DFT results

| formula | space group | system | theory | remark | top optical phonon [cm-1] | observed |
|---|---|---|---|---|---|---|
| CdPb₂NSb | No. 123 | - | PET-OMat-S (machine-learned potential) | without LO-TO splitting | 487 | - |
| distrontium silicate | No. 70 | - | r²SCAN+D3(BJ)-ATM | without LO-TO splitting | 907 | - |
| YCoAl5 | P4/mmm | - | DFT-PBEsol | without LO-TO splitting | 390 | - |
| beryllium telluride | No. 129 | - | r²SCAN+D3(BJ) | without LO-TO splitting | 556 | BeTe (F-43m): highest zone-centre phonon 461 cm⁻¹ (film, Raman scattering) |
| BiCd₂Ag₃O₆ | No. 12 | - | DFT-PBEsol | without LO-TO splitting | 556 | - |
| Be3CdZn3S7 | R3m | - | DFT-r2SCAN | without LO-TO splitting | 640 | - |
| GaIn₂P₂Sb | No. 156 | - | PET-OMat-S (machine-learned potential) | without LO-TO splitting | 307 | - |
| PbGeO₄ | No. 119 | - | DFT-PBEsol | without LO-TO splitting | 720 | - |
| strontium pyroniobate | No. 12 | - | DFT-r2SCAN | without LO-TO splitting | 868 | Sr2Nb2O7 (Cmc21): highest zone-centre phonon 864.9 cm⁻¹ (300 K, Raman scattering) |
| lithium hexafluorostannate | No. 162 | - | DFT-r2SCAN | without LO-TO splitting | 572 | - |
| Cd2GeO4 | I-42d | - | DFT-r2SCAN | without LO-TO splitting | 744 | - |
| MoV₂Te₆ | No. 12 | -1.5% strain applied along the [010] axis | rVV10 | without LO-TO splitting | 302 | - |